formula & space group & case & method & volume [Å³/atom] & lab value \\
\hline
monoclinic Mg6HfV2O10 & #11 & - & r2SCANh & 10.1 & - \\
Pb2SeTe & P4/nmm & +2.4% biaxial strain in the (001) plane & SOGGA & 31.9 & - \\
tetragonal V3ZnCu & #107 & - & PBEsol & 12.8 & - \\
Ir3Co & I4/mmm & -1% uniaxial strain along [001] & MACE-MPA-0 (machine-learned potential) & 13.6 & - \\
monoclinic MgV2P2O10 & #12 & +2% uniaxial strain along [010] & PET-OMat-S (machine-learned potential) & 12.3 & - \\
cubic PtSn & #221 & - & PBEsol & 18.4 & PtSn (P63/mmc): volume = 19.78 Å³/atom (diffraction) \\
monoclinic Ti6Al3C2N & #8 & -2.4% biaxial strain in the (010) plane & PBEsol & 12.9 & - \\
SrCu3O4 & P4/mmm & - & r2SCAN & 13.3 & - \\
rhombohedral cobalt metastannate & #148 & - & r2SCAN & 11.4 & - \\
hexagonal Ru3Zn & #187 & +1% biaxial strain in the (10-10) plane & PBEsol & 13.6 & - \\
orthorhombic LaPd2Si & #62 & - & r2SCAN & 19.2 & - \\
Ag3AsO3 & R3c & -0.75% biaxial strain in the (0001) plane & PBEsol & 13.7 & - \\
monoclinic BaAl4Se7 & #7 & - & r2SCAN & 26.8 & volume = 25.32 Å³/atom (93 K, diffraction) \\
orthorhombic Ac2Ti2O7 & #36 & - & r2SCAN & 13.3 & - \\
rhombohedral Ti2VMo2 & #166 & - & PET-OMAD-S (machine-learned potential) & 14.9 & - \\
half-Heusler ZrCoBi & - & +1% uniaxial strain along [110] & LDA & 19.0 & - \\
stannite CuZn2InS4 & - & +1.6% uniaxial strain along [110] & r2SCAN & 20.5 & - \\
monoclinic Ti2NbMoC3 & #8 & - & PET-OMat-S (machine-learned potential) & 11.8 & - \\
monoclinic Sr3ZrSe5 & #14 & - & r2SCAN & 31.9 & - \\
orthorhombic HTeO3 & #33 & - & r2SCAN+rVV10 & 11.4 & - \\
tetragonal MoZnAl2 & #139 & - & PBEsol & 14.5 & - \\
monoclinic Zr4PSe5 & #12 & - & PBEsol & 22.2 & - \\
tetragonal Cu5InGe & #123 & - & r2SCAN & 14.2 & - \\
cubic NbV4Rh & #216 & - & PET-OMat-S (machine-learned potential) & 14.4 & - \\
cubic ScCdNi4 & #216 & -1% uniaxial strain along [001] & HSE06 & 13.2 & - \\
rhombohedral Cd2Zn5O7 & #160 & - & MACE-MPA-0 (machine-learned potential) & 13.6 & - \\
orthorhombic Ge7C & #38 & -1.6% biaxial strain in the (001) plane & PBEsol & 19.5 & - \\
rhombohedral Th3Ni3Bi4 & #160 & - & r2SCAN & 28.1 & - \\
Ba2MgAu2 & Ibam & - & r2SCAN & 33.5 & - \\
cubic LiHfRhSi & #216 & - & r2SCAN & 14.3 & - \\
monoclinic Cs2Rb2HFBr2 & #10 & - & LDA & 32.0 & - \\
orthorhombic GaAlGe & #62 & - & r2SCAN & 19.9 & - \\